Compound; Space group; Case; experimental value; Method; Volume [Å³ per atom]
ilmenite LiNbO3; -; +2.25% uniaxial strain parallel to [1-100]; unstrained LiNbO3 (R-3): volume = 11.26 Å³/atom (diffraction); hybrid DFT (HSE06); 11.2
AlSc2Si2; No. 71; -; -; optB86b-vdW; 17.4
ordered MgTe0.75Se0.25; No. 115; -; -; r2SCAN+rVV10; 31.4
CaInIrSn; No. 36; 2 GPa; -; DFT (PBEsol); 21.3